Task: estimate the PBEsol+DMFT result for Y2CoAl4Ge2 (I4/mmm).
Answer: electronic heat capacity coefficient γ 5.022 mJ/(mol K²)

Task: estimate the PBEsol+DMFT result for ScAl3Ir2CoNi (Cm).
Answer: electronic heat capacity coefficient γ 9.560 mJ/(mol K²)

Task: estimate the PBEsol+DMFT result for MnIr5 (Cmmm).
Answer: electronic heat capacity coefficient γ 28.044 mJ/(mol K²)

Task: estimate the PBEsol+DMFT result for Mn2MoN (R3m) ((11-20) plane strained biaxially by +2%, remaining dimensions unchanged).
Answer: electronic heat capacity coefficient γ 29.424 mJ/(mol K²)

Task: estimate the PBEsol+DMFT result for the (100) surface of SrRh2Zn2 (I4/mmm) (8.5 Å film).
Answer: electronic heat capacity coefficient γ 3.940 mJ/(mol K²)

Task: estimate the PBEsol+DMFT result for D019 WCo3 (P63/mmc).
Answer: electronic heat capacity coefficient γ 17.804 mJ/(mol K²)

Task: estimate the PBEsol+DMFT result for Ta2NbSi3C6 (P3m1).
Answer: electronic heat capacity coefficient γ 9.06 mJ/(mol K²)

Q: What does PBEsol+DMFT give for the (100) face of Ni2CuIn (I4/mmm) (thickness t = 3.8 Å)?
A: The electronic heat capacity coefficient γ is 13.648 mJ/(mol K²).

Task: estimate the PBEsol+DMFT result for MoZrN2 (P-6m2).
Answer: electronic heat capacity coefficient γ 4.348 mJ/(mol K²)

Task: estimate the PBEsol+DMFT result for CrPt (P4/mmm).
Answer: electronic heat capacity coefficient γ 21.04 mJ/(mol K²)

Task: estimate the PBEsol+DMFT result for Co4Pd4PtNi4 (I4/m).
Answer: electronic heat capacity coefficient γ 413.3 mJ/(mol K²)

Task: estimate the PBEsol+DMFT result for NbAs (I41md) (+2% biaxial strain in the (110) plane).
Answer: electronic heat capacity coefficient γ 0.310 mJ/(mol K²)
In the lab, NbAs (I41md) shows a Sommerfeld coefficient of 0.09 mJ/(mol K²) (below 7 K, by thermal relaxation calorimetry, on three single crystals together).

Q: What does PBEsol+DMFT give for Ru2PdSi2 (P4/mbm)?
A: The electronic heat capacity coefficient γ is 6.445 mJ/(mol K²).

Q: What does PBEsol+DMFT give for Ti2FeSn3 (Cmmm) (remark: not the ground state)?
A: The electronic heat capacity coefficient γ is 32.826 mJ/(mol K²).

Q: What does PBEsol+DMFT give for LuNiZn4 (F-43m)?
A: The electronic heat capacity coefficient γ is 9.774 mJ/(mol K²).

Q: What does PBEsol+DMFT give for SrNiCuGa (R3m)?
A: The electronic heat capacity coefficient γ is 5.572 mJ/(mol K²).

Q: What does PBEsol+DMFT give for fct CoPt?
A: The electronic heat capacity coefficient γ is 34.94 mJ/(mol K²).

Task: estimate the PBEsol+DMFT result for CoNi2Pd2 (I4/mmm).
Answer: electronic heat capacity coefficient γ 127.00 mJ/(mol K²)

Q: What does PBEsol+DMFT give for Mo2VSe2Te4 (P3m1) ((0001) in-plane biaxial strain of -1%)?
A: The electronic heat capacity coefficient γ is 20.772 mJ/(mol K²).

Q: What does PBEsol+DMFT give for VZnGa2 (I-4m2)?
A: The electronic heat capacity coefficient γ is 6.320 mJ/(mol K²).

Q: What does PBEsol+DMFT give for NiPtSi2 (Pmc21)?
A: The electronic heat capacity coefficient γ is 2.220 mJ/(mol K²).

Q: What does PBEsol+DMFT give for FeCo5 (P-62m)?
A: The electronic heat capacity coefficient γ is 66.60 mJ/(mol K²).

Task: estimate the PBEsol+DMFT result for Nb2Mo3 (R-3m) (at 6 GPa).
Answer: electronic heat capacity coefficient γ 7.150 mJ/(mol K²)
Experimentally, Nb0.4Mo0.6 (alloy, bcc, Im-3m) at ambient pressure has a Sommerfeld coefficient of 1.62 mJ/(mol K²).

Task: estimate the PBEsol+DMFT result for Ti3Mn (Immm).
Answer: electronic heat capacity coefficient γ 9.616 mJ/(mol K²)

Task: estimate the PBEsol+DMFT result for Fe3MnB2 (Fmm2).
Answer: electronic heat capacity coefficient γ 86.22 mJ/(mol K²)

Q: What does PBEsol+DMFT give for MgPtPd2 (P4/mmm)?
A: The electronic heat capacity coefficient γ is 7.256 mJ/(mol K²).

Q: What does PBEsol+DMFT give for Mg2Ni2Al (Immm) (strained +4.5% in shear between [001] and [100])?
A: The electronic heat capacity coefficient γ is 6.175 mJ/(mol K²).

Q: What does PBEsol+DMFT give for Ti6Si2BC (C2/m) ((001) in-plane biaxial strain of -1%)?
A: The electronic heat capacity coefficient γ is 18.71 mJ/(mol K²).

Q: What does PBEsol+DMFT give for the (110) face of Ni2AuCu (P4mm) (thickness t = 5.7 Å)?
A: The electronic heat capacity coefficient γ is 58.12 mJ/(mol K²).

Q: What does PBEsol+DMFT give for ScCdNi4 (F-43m) (under uniaxial strain of -2% in the [001] direction)?
A: The electronic heat capacity coefficient γ is 13.638 mJ/(mol K²).

Task: estimate the PBEsol+DMFT result for Co2Al3RuCu2 (I4mm).
Answer: electronic heat capacity coefficient γ 31.752 mJ/(mol K²)

Task: estimate the PBEsol+DMFT result for CaPd3B (P4mm).
Answer: electronic heat capacity coefficient γ 4.200 mJ/(mol K²)